Compound	Space group	System	Method	Remark	Result	lab value
TeSe2	C2	-2% uniaxial strain along [010]	HSE06+D3	-	longest Se bond length in the first coordination shell 2.569 angstrom; mean ε_trans 0.521 %	-
Ti0.103Zr0.897S2	P-3m1	chemically disordered alloy	r²SCAN+rVV10	-	mean atomic volume 22 Å³/atom	-
FeV3Zr2	P6_3/mmc	-	r²SCAN	-	mean atomic volume 16 Å³/atom	-
Ag(111) bonded to BAs(110)	-	-	r²SCAN+rVV10	-	interface distance d_int 2.10 angstrom	-
NiGe	I4_1/amd	-	HSE	-	mean atomic volume 13 Å³/atom	NiGe (Pnma): volume = 13.40 Å³/atom (diffraction)
BeRu2Si	Fm-3m	-	r²SCAN	-	bulk modulus B0 269 GPa	-
SnGe2Si5	P-42m	Bi substituting for Sn, 1 in 4	HSE	-	calculated widest band gap in the vicinity of the Fermi level 0.387 eV; calculated energy of the lowest unoccupied state relative to the highest occupied state 0.000 eV	-
Mo3W2Al4	P-3m1	-	PET-OMAD-S (machine-learned potential)	-	elastic tensor component C11 282.2 GPa; elastic tensor component C12 170.5 GPa; elastic tensor component C13 98.87 GPa; elastic tensor component C33 363.0 GPa; elastic tensor component C44 -62.65 GPa	-
Al5Rh4Ta	P4/mmm	-	r²SCAN	-	formation energy from the elements -1.0 eV per atom	-
FeSbS	P2_1/c	Sb vacancy, growth conditions giving the lowest defect formation energy	r²SCAN with HSE06 band edges	further charges may be stable	formation energy for EF in the middle of the band gap 1.90 eV	-
BaSrS2	P63/mmc	-	r²SCAN	-	r2SCAN band gap without spin-orbit coupling 2.54 eV	-
ordered Hf0.625Zr0.375	Pmm2	-	r²SCAN	-	mean imaginary part of the interband dielectric function from 800 to 2500 nm 36	-